Simulation summary

| crystal | symmetry | case | functional | remark | top optical phonon [cm-1] | observed |
|---|---|---|---|---|---|---|
| Au3O4 | P21/c | - | DFT-r2SCAN | without LO-TO splitting | 584 | - |
| CaGa2Ni2 | P4/nmm | - | DFT-PBEsol | without LO-TO splitting | 248 | - |
| K2TlVSe4 | I-42m | +1% uniaxial strain along [001] | DFT-r2SCAN | without LO-TO splitting | 373 | - |
| vacancy-ordered double perovskite Br6Rb2Se | - | - | DFT-r2SCAN | without LO-TO splitting | 216 | - |
| CeLi3Sb2 | P-3m1 | - | DFT-r2SCAN | without LO-TO splitting | 373 | - |
| AgF6NiRu | P-31c | - | r2SCAN+U | without LO-TO splitting | 531 | - |
| TiMoCN | P4mm | - | MACE-MPA-0 (machine-learned potential) | without LO-TO splitting | 629 | - |
| Pb2Cd2S3Te | Pm | - | DFT-HSE06 | without LO-TO splitting | 289 | - |
| MoTe8TiW2 | P-6m2 | [11-20] axis strained by +1.5%, remaining dimensions unchanged | rVV10 | without LO-TO splitting | 266 | - |
| S2Se4V2Zr | C2/m | - | rVV10 | without LO-TO splitting | 349 | - |
| α-cristobalite SiO2 | P41212 | +1% biaxial strain in the (100) plane | DFT-PBEsol | without LO-TO splitting | 1193 | unstrained SiO2 (P41212): highest zone-centre phonon 1196 cm⁻¹ (powder, infrared spectroscopy) |
| Al5As3P2 | Imm2 | - | MACE-MPA-0 (machine-learned potential) | without LO-TO splitting | 413 | - |